DFT results

## YB$_2$C$_2$ (P4/mbm)
r²SCAN results
bulk modulus: 185 GPa
expt.: bulk modulus = 116 GPa (polycrystal)

## beta-FeP4 (C2/c)
r²SCAN results
bulk modulus: 147 GPa